{"formula": "(110) ordered Hf₀.₂₅Ti₀.₇₅C surface", "sg": "Pm3̄m", "case": "top layer a half layer of Ti₂C₂, then HfTiC₂", "xc": "r²SCAN", "γ_surf [J/m^2]": 2.73}
{"formula": "B₂Ir₂Rh", "sg": "P2₁/m", "xc": "r²SCAN", "E_form [eV per atom]": -0.20}
{"formula": "Ir₂Y₃", "sg": "R3̄", "xc": "r²SCAN", "imaginary part of the interband dielectric function at 3 eV": 16, "imaginary part of the interband dielectric function at 5 eV": 6.3}
{"formula": "AgFePd₂", "sg": "R3m", "xc": "r²SCAN", "magnetic moment on the iron atom [μ_B]": 3.31}
{"formula": "ordered Sr₀.₅Ca₁.₅Zn", "sg": "P4mm", "xc": "r²SCAN", "electronic DOS at the Fermi energy [per eV per atom]": 0.77}
{"formula": "Be₁₂Mo", "sg": "I4/mmm", "xc": "r²SCAN", "V/N [A^3/atom]": 8.4}
{"formula": "As₂Sb₃Sc₆Te", "sg": "C2/m", "xc": "r²SCAN", "Sc 3d orbital occupancy per atom": 1.8, "EF-referenced center of mass of the occupied Sc 3d partial DOS [eV]": -2.69, "Sb 5s orbital occupancy per atom": 1.6, "EF-referenced center of mass of the occupied Sb 5s partial DOS [eV]": -9.63, "Sb 5p orbital occupancy per atom": 4.0, "EF-referenced center of mass of the occupied Sb 5p partial DOS [eV]": -2.74}
{"formula": "AgScSe₂", "sg": "P3̄m1", "xc": "r²SCAN shifted to the HSE06 gap", "calculated blueshift of the absorption onset from the bandgap [eV]": 0.68, "photon energy hν at the 10 per micron onset of direct absorption [eV]": 2.32, "direct absorption coefficient at 589 nm [per μm]": 0.00, "theoretical maximum power conversion efficiency of a 0.5 μm thick solar cell from direct absorption [%]": 11.6}
{"formula": "BaDy₂O₅Pd", "sg": "P4/mbm", "case": "at a temperature of 300 K", "xc": "r²SCAN", "lattice thermal conductivity along the a axis [W/m-K]": 2.9, "κL along b [W/m-K]": 2.9, "κL,c [W/m-K]": 3.9}
{"formula": "FeIrRu", "sg": "Imm2", "xc": "r²SCAN", "Fe spin moment magnitude (with SOC) [μ_B]": 2.91}
{"formula": "Y3RhZn8", "sg": "R3m", "xc": "r²SCAN", "calculated bandgap energy [eV]": 0.00}
{"formula": "CuSr₄", "sg": "Pm3̄m", "xc": "r²SCAN", "lightness in the CIE L*a*b* color space": 87, "redness (a*)": -7, "CIE b*": 18, "CIELAB chroma C*": 19}
{"formula": "AlB₄V₃", "sg": "Pmmm", "xc": "r²SCAN", "imaginary part of the interband dielectric function at 0.5 eV": 35, "imaginary part of the interband dielectric function at 0.75 eV": 32, "imaginary part of the interband dielectric function at 1 eV": 30, "imaginary part of the interband dielectric function at 1.25 eV": 24, "imaginary part of the interband dielectric function at 1.5 eV": 21, "imaginary part of the interband dielectric function at 2 eV": 21}
{"formula": "RbCrGeS3", "sg": "P21/m", "xc": "r²SCAN", "m*_DOS (electrons) [m0]": 1.0, "NC (300 K) [cm^-3]": 2.6e+19, "ΔE to next CB (same spin) [eV]": 0.02, "energy separation to the opposite-spin conduction band minimum [eV]": 0.44, "effective mass (holes) [m0]": 1.0, "m*_DOS,h [m0]": 1.9}
{"formula": "F₃KOTe", "sg": "P4₂/n", "xc": "r²SCAN", "remark": "without LO-TO splitting", "top zone-centre optical mode [cm-1]": 708}
{"formula": "ZnO", "sg": "P42/mnm", "xc": "HSE06", "calculated smallest direct gap [eV]": 2.53, "calculated E_gap with SO coupling [eV]": 2.52, "lab value": "ZnO (P63mc): band gap = 3.2 eV (300 K), band gap = 3.37 eV (powder, 10 K, photoluminescence)"}
{"formula": "C₆H₂O₂N₄Se₉S₂", "sg": "C2", "xc": "HSE06+D3", "magnetic moment per atom [Bohr magnetons per atom]": 0.00}
{"formula": "AlInY₂Zn₂", "sg": "Cm", "xc": "r²SCAN", "magnetic moment per atom [Bohr magnetons per atom]": 0.04}
{"formula": "AsGe₂Sc₆Te₃", "sg": "C2/m", "xc": "r²SCAN", "plasma frequency [eV]": 2.88, "root-mean-square Fermi velocity [×10⁵ m/s]": 5.56, "bulk resistivity × electron mean free path [×10⁻¹⁶ Ω m²]": 33.6, "minimum unscreened plasma frequency [eV]": 2.49, "ħω_p (max) [eV]": 3.13, "resistivity–mean free path product along the best axis [×10⁻¹⁶ Ω m²]": 29.0}
{"formula": "(010) La₂NaO₆Os surface", "sg": "P2₁/c", "case": "top layer O, then O, from the bulk band edges", "xc": "r²SCAN", "surface electron affinity [eV]": 3.34}
{"formula": "NiSnTh", "sg": "F4̄3m", "xc": "strained cells' stresses (r²SCAN+rVV10)", "P-wave modulus M as provided to AMSET [GPa]": 181}
{"formula": "As₂Ca₄S", "sg": "I4̄2d", "xc": "r²SCAN", "remark": "signs depend on the cell's orientation", "e14 component of the piezoelectric stress tensor [C m⁻²]": 0.19, "e36 component of the piezoelectric stress tensor [C m⁻²]": 0.61}
{"formula": "AgLa₃N₃", "sg": "P4/mmm", "xc": "PBEsol", "V/N [A^3/atom]": 18.0}
{"formula": "zinc molybdenum oxide", "sg": "P2₁/c", "xc": "r²SCAN", "Vzz at the Zn nucleus [×10²¹ V/m²]": -1.52, "ηQ(Zn)": 0.84, "abs(CQ) for Zn [MHz]": 4.48, "highest NQR transition frequency for Zn [MHz]": 1.22, "Vzz at the Mo nucleus [×10²¹ V/m²]": 6.01, "ηQ(Mo)": 0.92}